Calculated properties

Task: estimate the DD-RSH-CAM with spin-orbit coupling result for Ga4SnSe7 (Pc) (based on the r²SCAN-rVV10 crystal structure).
Answer: theoretical energy gap 2.98 eV
In the lab, it shows a band gap of 2.55 eV.

Task: estimate the HSE result for LaPdGaGe2 (I-4m2).
Answer: theoretical energy gap 0.00 eV

Task: estimate the HSE result for crocoite (PbCrO4) (using the r²SCAN-relaxed structure).
Answer: theoretical energy gap 2.85 eV
Measurements on it find a band gap of 2.3 eV (monazite, monoclinic P21/n, optical absorption).

Task: estimate the HSE result for Na2MgGeS4 (I-4).
Answer: theoretical energy gap 3.99 eV